CaY2Se4 (Pnma, #62) by r2SCAN+rVV10 shifted to the HSE06 gap -> computed onset energy in excess of the band gap E_g 0.80 eV, direct optical absorption onset E_onset at 10 μm⁻¹ 3.40 eV, absorption coefficient at 589 nm from direct transitions 0.018 per μm, photovoltaic efficiency limit of a 0.5 μm film from direct optical transitions 7.4 %
BaTeF6 (Fdd2, #43), conduction-band electrons by r2SCAN+SOC (remark: The electrons are so heavy that they may hop rather than move in bands, which the calculation assumes) -> 900 K Seebeck coefficient when doped to 1e+18 carriers per cubic centimeter -751 uV/K, 900 K Seebeck coefficient when doped to 1e+19 carriers per cubic centimeter -553 uV/K, 900 K Seebeck coefficient when doped to 1e+20 carriers per cubic centimeter -354 uV/K, 900 K Seebeck coefficient when doped to 1e+21 carriers per cubic centimeter -154 uV/K
Nb6CoRh (Pm-3, #200), 1/1 superlattice by r2SCAN+rVV10 -> DOS near E_F (about ±0.4 eV) 0.869 states/eV per atom
YBi2Cu2O4Se2 (I4/mmm, #139) by r2SCAN -> ε_2 at 0.5 eV excluding the intraband (Drude) term 15, ε_2 at 0.75 eV excluding the intraband (Drude) term 3.6, ε_2 at 1 eV excluding the intraband (Drude) term 0.34, ε_2 at 1.25 eV excluding the intraband (Drude) term 0.38, ε_2 at 1.5 eV excluding the intraband (Drude) term 0.30, ε_2 at 2 eV excluding the intraband (Drude) term 1.9
Y5AgSe8 (F-43m, #216) by r2SCAN+rVV10 -> splitting of the top two valence bands 0.00 eV
ThCr2Si2-type BaNi2As2 by r2SCAN -> unscreened Drude ħω_p 4.54 eV, minimum unscreened plasma energy over polarizations 2.68 eV, lowest plasmon excitation energy 12.85 eV, solar absorptance α_s (opaque) 49 %, VLT (10 nm film) 48 %, hyperbolic bandwidth 0.00 eV [experiment: plasma energy = 4.67 eV (single crystal, in the basal plane, 300 K, reflectance)]
Be5TiN4 (Pbcm, #57) by r2SCAN -> ρ_calc 3.46 g/cc, signed distance to the hull of all other phases (positive above) 97 meV per atom, cohesive energy E_c 5.49 eV/atom
Ba4Ti3O10 (Fmm2, #42), F on the O site (F_O), 8c site at fractional coordinates (0, 0.2, 0.52), growth optimized for forming this defect by r2SCAN with HSE06 band edges -> formation energy (E_F = E_g/2) -1.53 eV